First-principles data

| crystal | symmetry | system | theory | result | experimental value |
|---|---|---|---|---|---|
| Mo12FeSi3 | Pmmm | - | r²SCAN | shear modulus G 133 GPa; tensile modulus 341 GPa | - |
| CeCu4Al2 | I4/mmm | - | r²SCAN | shear modulus G 54 GPa; tensile modulus 139 GPa | - |
| Zn2GeS4 | I-42m | - | r²SCAN | shear modulus G 27.5 GPa; tensile modulus 69.1 GPa; Poisson's ratio (μ) 0.26; density ρ 3.70 g/cm³; bulk modulus (K) 47.1 GPa; elastic anisotropy index Aᵁ 1.2 | - |
| intermetallic ScFeAl | Amm2, #38 | - | r²SCAN | shear modulus G 70 GPa; tensile modulus 170 GPa | - |
| intermetallic Fe$_3$Al | P4/mmm, #123 | - | r²SCAN | shear modulus G 45.0 GPa; tensile modulus 123 GPa; Poisson's ratio (μ) 0.36; density ρ 6.61 g/cm³; bulk modulus (K) 151 GPa; elastic anisotropy index Aᵁ 29 | Fe3Al (Fm-3m): Young's modulus = 141 GPa, density = 6.72 g/cm³, bulk modulus = 147 GPa (sound velocities) |
| O3-NaCoO2 | R-3m | no spin | r²SCAN+U | shear modulus G 107 GPa; tensile modulus 262 GPa | - |
| intermetallic Ba$_8$In | I4/mmm, #139 | - | r²SCAN | shear modulus G 6.1 GPa; tensile modulus 15.0 GPa; Poisson's ratio (μ) 0.23; density ρ 3.79 g/cm³; bulk modulus (K) 9.2 GPa; elastic anisotropy index Aᵁ 2.2 | - |
| Ti$_2$Ru$_3$Sb$_2$ (titanium ruthenium antimonide) | R3m, #160 | - | r²SCAN | shear modulus G 92.8 GPa; tensile modulus 240 GPa; Poisson's ratio (μ) 0.29; density ρ 9.08 g/cm³; bulk modulus (K) 193 GPa; elastic anisotropy index Aᵁ 0.03 | - |
| ScHfPt4Si2 | Amm2 | - | r²SCAN | shear modulus G 87.0 GPa; tensile modulus 229 GPa; Poisson's ratio (μ) 0.32; density ρ 13.9 g/cm³; bulk modulus (K) 205 GPa; elastic anisotropy index Aᵁ 0.37 | - |
| intermetallic Ca$_3$YMg$_4$ | P4/mmm, #123 | - | r²SCAN | shear modulus G 18.5 GPa; tensile modulus 46.1 GPa; Poisson's ratio (μ) 0.25; density ρ 2.10 g/cm³; bulk modulus (K) 30.1 GPa; elastic anisotropy index Aᵁ 2.6 | - |
| ScFe3Co8Ga4 | R-3m | - | r²SCAN | shear modulus G 93 GPa; tensile modulus 238 GPa | - |
| PdAuSb2 | P-3m1 | - | r²SCAN | shear modulus G 20.1 GPa; tensile modulus 56.5 GPa; Poisson's ratio (μ) 0.41; density ρ 10.2 g/cm³; bulk modulus (K) 99.3 GPa; elastic anisotropy index Aᵁ 1.3 | - |
| Y2CoPdAl4 | Amm2 | - | r²SCAN | shear modulus G 50.9 GPa; tensile modulus 130 GPa; Poisson's ratio (μ) 0.27; density ρ 5.07 g/cm³; bulk modulus (K) 92.4 GPa; elastic anisotropy index Aᵁ 0.72 | - |
| La8Rh5Au | I-4 | - | r²SCAN | shear modulus G 15.5 GPa; tensile modulus 42.9 GPa; Poisson's ratio (μ) 0.38; density ρ 8.13 g/cm³; bulk modulus (K) 59.3 GPa; elastic anisotropy index Aᵁ 0.81 | - |
| intermetallic Ca$_2$PtZn | P2$_1$/m, #11 | - | r²SCAN | shear modulus G 21.9 GPa; tensile modulus 57.2 GPa; Poisson's ratio (μ) 0.31; density ρ 5.81 g/cm³; bulk modulus (K) 48.3 GPa; elastic anisotropy index Aᵁ 0.23 | - |
| K$_2$Cu(SO$_4$)$_2$·6H$_2$O | P2$_1$/c, #14 | - | r²SCAN | shear modulus G 11.6 GPa; tensile modulus 30.6 GPa; Poisson's ratio (μ) 0.31; density ρ 2.27 g/cm³; bulk modulus (K) 26.8 GPa; elastic anisotropy index Aᵁ 0.47 | density = 2.22 g/cm³ (298 K) |